Computed values

SbTeI (Pnma) by optB86b-vdW -> average volume per atom 35.2 Å³/atom [observed: SbTeI (C2/m): volume = 34.63 Å³/atom (diffraction)]
Pt2Sn3 (P6_3/mmc, #194) by r2SCAN meta-GGA -> average volume per atom 21.6 Å³/atom [observed: volume = 21.08 Å³/atom (diffraction)]